DFT results

Task: estimate the r²SCAN result for TiCo$_{2}$CuGa$_{2}$ (Amm2, No. 38).
Answer: V/N 12.4 Å³/atom

Q: What does PET-MAD-S 1.6 (machine-learned potential) give for beta-Ga2Se3 (Cc)?
A: The V/N is 25.2 Å³/atom.
Experiment gives it a volume of 24.56 Å³/atom (diffraction).

Q: What does MS0 give for Cs$_{6}$GaBAs$_{4}$ (C2, No. 5)?
A: The V/N is 43.4 Å³/atom.

Task: estimate the GGA-PBEsol result for Nb$_{4}$Mo$_{3}$Ru (Pmmm, No. 47).
Answer: V/N 16.1 Å³/atom

Q: What does r2SCAN+rVV10 give for LiBaLaSe$_{3}$ (Cmcm, No. 63)?
A: The V/N is 28.5 Å³/atom.

Task: estimate the r²SCAN result for Li$_{3}$Au$_{3}$Sn$_{2}$ (P-4m2, No. 115).
Answer: V/N 17.7 Å³/atom

Task: estimate the r²SCAN result for Zr$_{4}$PN$_{3}$ (P6$_{3}$/mmc, No. 194).
Answer: V/N 13.6 Å³/atom

Q: What does r2SCAN+rVV10 give for K2Cr2SiSe6 (C2/m)?
A: The V/N is 24.3 Å³/atom.

Q: What does r²SCAN give for indium beta-alumina (InAl$_{11}$O$_{17}$)?
A: The V/N is 10.7 Å³/atom.

Q: What does PET-MAD-S 1.6 (machine-learned potential) give for cesium hexachlorostannate (I4/mmm, No. 139) (P21/c starting geometry)?
A: The V/N is 31.9 Å³/atom.
In the lab, Cs2SnCl6 (Fm-3m) shows a volume of 30.78 Å³/atom (diffraction).

Q: What does rVV10 give for InGaSe$_{2}$ (P3m1, No. 156) (2 GPa)?
A: The V/N is 26.5 Å³/atom.

Task: estimate the r2SCAN+rVV10 result for Au$_{6}$Pd (P4/mmm, No. 123).
Answer: V/N 18.1 Å³/atom

Q: What does GGA-PBEsol give for Au$_{4}$CuIn (Cmmm, No. 65)?
A: The V/N is 16.8 Å³/atom.

Q: What does r2SCAN+U give for BaCo(CO$_{3}$)$_{2}$ (P-1, No. 2)?
A: The V/N is 12.4 Å³/atom.

Task: estimate the PET-OMat-S (machine-learned potential) result for AlB$_{3}$PAs$_{3}$ (Pm, No. 6).
Answer: V/N 15.6 Å³/atom

Task: estimate the r2SCAN+rVV10 result for RbMnPaSe4 (P21/m).
Answer: V/N 28.6 Å³/atom